At the GGA-PBEsol level, LiTiPtIn (#216) shows a bulk modulus of 136 GPa.
At the r²SCAN level, orthorhombic MgSiN2 (Pna21) shows a bulk modulus of 186 GPa. When MgSiN2 (Pna21) is measured, the bulk modulus is 184 GPa (powder).
According to r²SCAN, Th2CuC2 (I4/mmm) has a bulk modulus of 126 GPa.
At the r2SCAN+rVV10 level, GdOBr (#129) shows a bulk modulus of 40 GPa.
At the PET-OMat-S (machine-learned potential) level, Ti6CuRu2Zn3 (#65) shows a bulk modulus of 138 GPa.
According to r2SCAN+rVV10, AgCuHgSiTe4 (#82) has a bulk modulus of 52 GPa.
At the GGA-PBEsol level, Ba2RuRhSn2 (#115) shows a bulk modulus of 39 GPa.
According to B3LYP, cubic ZrC has a bulk modulus of 224 GPa. Experimentally, it has a bulk modulus of 220 GPa (single crystal, 298 K).